DFT results

Crystal & Space group & System & Method & Remark & Result & experiment \\
\hline
ZrSi2 & Fddd & - & r2SCAN meta-GGA & - & absorption of a small sphere in water (400 to 700 nm) 11 μm²/μm³; absorption of a small sphere in water (700 to 1350 nm) 5.3 μm²/μm³ & - \\
Sr3ZnN & Pm-3m & - & HSE03 & - & density of states within about 0.2 eV of the Fermi level 0.628 states/eV per atom & - \\
orthorhombic ordered Sn0.5Ge0.5O2 & Cmmm & - & mBEEF & - & hole mass (harmonic mean over directions) 1.418 m_e & - \\
ZnInSbF6 & P3 & - & r2SCAN+rVV10 & - & electron mass (in the ab plane) 0.73 m_e; electron mass (along c) 0.92 m_e & - \\
triclinic InSe3 & P1 & - & r2SCAN + SOC & The undoped crystal's own electrons and holes change the coefficient by 10 μV/K or more up to 10¹⁹ per cm³ at 900 K, and the second set's often at heavier doping and lower temperature too. Those values, of which some even have their sign reversed, hang on the gap, and on giving electrons and holes the same relaxation time. r2SCAN usually makes a gap too narrow. HSE06 gives these bands a gap of 1.38 eV & undoped Seebeck coefficient (600 K) -511 μV/K; undoped Seebeck coefficient (900 K) -358 μV/K & - \\
CdZn3Se4 & P-43m & - & r2SCANh & - & theoretical least direct gap 2.16 eV; density 5.37 g/cm³; energy above competing phases 14 meV/atom & CdZn3Se4 (alloy, F-43m): band gap = 2.46 eV (film, 15 K, photoluminescence) \\
CaH2 & P42/mnm & - & DFT-LDA & - & formation energy -0.6 eV per atom & CaH2 (Pnma): formation enthalpy = -186.2 kJ/mol (298 K) \\
tetragonal MnCo4Ge6 & I-42m & - & r2SCAN meta-GGA & - & states at the Fermi level 0.28 per eV per atom & - \\
cubic PbZrF6 & Fm-3m & - & r2SCAN shifted to the HSE06 gap + SOC & - & onset of direct absorption at 10 per μm 6.47 eV; direct absorption at 589 nm 0.00 per μm; efficiency of an ideal solar cell 0.5 μm thick by direct absorption 0.0 % & - \\
beta-tin Ge & I41/amd & no spin & r2SCAN meta-GGA & - & volume 19 Å³ per atom & Ge (Fd-3m): volume = 22.64 Å³/atom (298 K, diffraction) \\
orthorhombic MnPtCr2O8 & Cmmm & - & r2SCAN+U & - & interband ε2 (3 eV) 4.4; interband ε2 (5 eV) 7.8 & - \\
rhombohedral Zr4MoN5 & R-3m & - & BEEF-vdW & - & volume 12 Å³ per atom & - \\